PbZr3Si4O16 [P-4m2], (100) surface by band alignment in G0W0 (on r2SCAN's bands) => surface quasiparticle ionisation energy (IE) from G_0W_0 9.51 eV, G0W0 electron affinity of the most stable surface 5.47 eV
CsInSiO4 [Imm2] by r2SCAN+rVV10 => formation energy per atom -2.40 eV atom⁻¹
Na-ordered P2-NaCo2O4 [Pmmn] by r2SCAN+rVV10 => mean atomic volume 10.5 Å³/atom
RhPb2 [I4/mcm] by DFT (r2SCAN) => modulus of elasticity in shear 34 GPa, Young's modulus 90 GPa
Rh$_{2}$CuAl [No. 123] by PET-OMAD-S (machine-learned potential) => shear modulus (VRH average) 81.89 GPa, polycrystalline Young's modulus (Hill) 216.1 GPa, C$_{11}$ 338.9 GPa, C$_{12}$ 89.52 GPa, C$_{13}$ 169.8 GPa, C$_{33}$ 259.1 GPa
Ag$_{3}$Cu$_{3}$Sn$_{2}$ [No. 25] by DFT (PBEsol) => distance from Ag to its farthest first-shell neighbor 3.017 angstrom
YbAu$_{4}$ [No. 87] by DFT (PBE) => incompressibility 98 GPa
B2 MgLa [No. 221], uniaxial strain ∥ [001]: -1% by DFT (PBEsol) => electron-phonon resistivity at 300 K 41.0 μΩ cm
Ba$_{4}$TiSnO$_{8}$ [No. 65] by DFT (r2SCAN) => formation energy per atom -2.94 eV atom⁻¹
Sr$_{2}$SbVO$_{6}$ [No. 225] by DFT (PBEsol) => net magnetization 0.20 μB/atom
Lu$_{3}$Si$_{3}$B$_{2}$H [No. 189] by phonons alone in PBEsol, at 300 K => 300 K mean free path of conduction electrons 6.3 nm
ordered InI$_{0.5}$Br$_{0.5}$ [No. 38], superlattice, 1/1 stacking by DFT (PBEsol) => reciprocal of the direction-averaged inverse hole effective mass 0.218 m0, shear modulus (VRH average) 9.70 GPa, polycrystalline Young's modulus (Hill) 25.15 GPa, maximum phonon frequency at Γ (simulation cell) 95.36 1/cm, Poisson's ratio (Hill) 0.296, polycrystalline longitudinal sound velocity 2.455 km s⁻¹
scheelite-type SrMoO$_{4}$ [No. 88] by PET-OMAD-S (machine-learned potential) => shear modulus (VRH average) 32.40 GPa, polycrystalline Young's modulus (Hill) 84.08 GPa, C$_{11}$ 115.9 GPa, C$_{12}$ 60.47 GPa, C$_{13}$ 43.88 GPa, C$_{33}$ 100.1 GPa; vs expt.: shear modulus = 33 GPa, Young's modulus = 87 GPa, C11 = 119 GPa (ultrasound velocities), C12 = 59.9 GPa (tetragonal), C13 = 48 GPa (ultrasound velocities), C33 = 104 GPa (ultrasound velocities)
(NO$_{2}$)H$_{3}$F$_{4}$ [No. 8] by the Bethe-Salpeter equation for an X-ray absorption spectrum (on r2SCAN's bands) => X-ray absorption cross section at the first maximum of the nitrogen K edge from the Bethe–Salpeter equation 15.553 Mb
Li$_{2}$F [No. 164] by PW91 => density of states within about 0.4 eV of the Fermi energy 0.133 states/eV per atom
B2 NiBe, (210) face, spin polarisation off by DFT (PBE) => specific surface energy 2.51 J/m^2
PbCuF$_{4}$ [No. 15] by r2SCAN+rVV10 => mean atomic volume 13.9 Å³/atom
Tl2PbGeSe4 [I-42m] by r2SCANh => formation energy per atom -0.49 eV atom⁻¹
CdS [No. 186], +1.5% [0001] uniaxial strain, lateral dimensions fixed by HSE06@PBE => theoretical lowest direct bandgap 2.011 eV; vs expt.: unstrained CdS (sphalerite, F-43m): band gap = 2.4 eV
ordered In$_{0.5}$Al$_{0.5}$Te [No. 140] by r2SCAN+rVV10 => mass density 5.44 g cm⁻³, formation energy ΔE$_{cp}$ relative to the most competing phases -9 meV atom⁻¹, E$_{coh}$ per atom 3.30 eV atom⁻¹
CoCuAl [No. 216] by DFT (PBEsol) => length of lattice vector a 5.474 angstrom, mass density 6.051 g cm⁻³, average nearest-neighbor distance ⟨d$_{NN}$⟩ 2.371 angstrom, min. internuclear distance 2.371 angstrom
LiFe2O3 [Cc] by a study of an altermagnet's splitting in HSE06 (with r2SCAN+U's k-mesh correction) (remark: from a coarse k-mesh) => average altermagnetic spin splitting (HSE06) 0.030 eV
Hg$_{2}$(OH)Cl [No. 11] by hybrid DFT (HSE06) => theoretical direct band gap 3.72 eV
PbBiO$_{2}$Br [No. 38] by HSE06 with spin-orbit coupling => uniaxial spin fraction at the CB edge (HSE06) 55 %, CB-edge spin splitting Δ$_{c}$ from HSE06 63 meV, HSE06+SOC band gap 2.63 eV, spin splitting at the top of the valence band with the HSE06 hybrid functional 66 meV, HSE06 conduction-band-edge Rashba constant 0.92 eV Å, overall weight of one spin axis in the CB-edge spin texture with the HSE06 hybrid functional 55 %; vs expt.: PbBiO2Br (alloy, I4/mmm): band gap = 2.47 eV (optical absorption edge)
Mo3Ag [P4/mmm] by DFT (PBEsol) (remark: doubtful: the cell is unstable against strain in DFT) => C$_{11}$ 392.2 GPa, C$_{12}$ 192.1 GPa, C$_{13}$ 144.8 GPa, C$_{33}$ 321.4 GPa, C$_{44}$ 70.85 GPa
Sc$_{2}$Be$_{2}$P$_{3}$ [No. 166] by DFT (PBEsol) => logarithmically averaged phonon energy ħω_log 30.6 meV, λ × mean-squared phonon energy 200 meV²
ordered SnTe$_{0.25}$Se$_{0.75}$ [No. 6] by DFT (r2SCAN) => hole effective mass in the heaviest direction 7.13 m0, energy separation between the highest and second-highest valence bands at the VBM k-point 0.48 eV, minimum interband spacing to the next-higher band over near-edge electron states 0.20 eV, minimum splitting between the top two valence bands near the VBM 0.35 eV, mean in-plane m$_{e}$* (r²SCAN) 0.38 m0
Na2Te [Fm-3m], -3% uniaxial strain along [001] by DFT (r2SCAN) => strain energy E$_{s}$ 2.781 meV atom⁻¹, applied uniaxial stress (σ > 0 for tension) -0.715 GPa
BaRu2Sb2 [I4/mmm] by DFT (r2SCAN) => mass density 7.86 g cm⁻³, formation energy ΔE$_{cp}$ relative to the most competing phases 50 meV atom⁻¹, E$_{coh}$ per atom 4.47 eV atom⁻¹, electronic density of states at the Fermi level N(E$_{F}$) 0.32 per eV per atom
TiIrAl [Pnma] by DFT (PBE) => theoretical VBM–CBM gap 0.00 eV
YAgSn [P63mc] by DFT-LDA (remark: doubtful: it includes the strain energy of another functional's geometry) => formation energy per atom -0.70 eV atom⁻¹
LiBiOBr$_{2}$ [No. 129] by rev-vdW-DF2 => formation energy per atom -1.33 eV atom⁻¹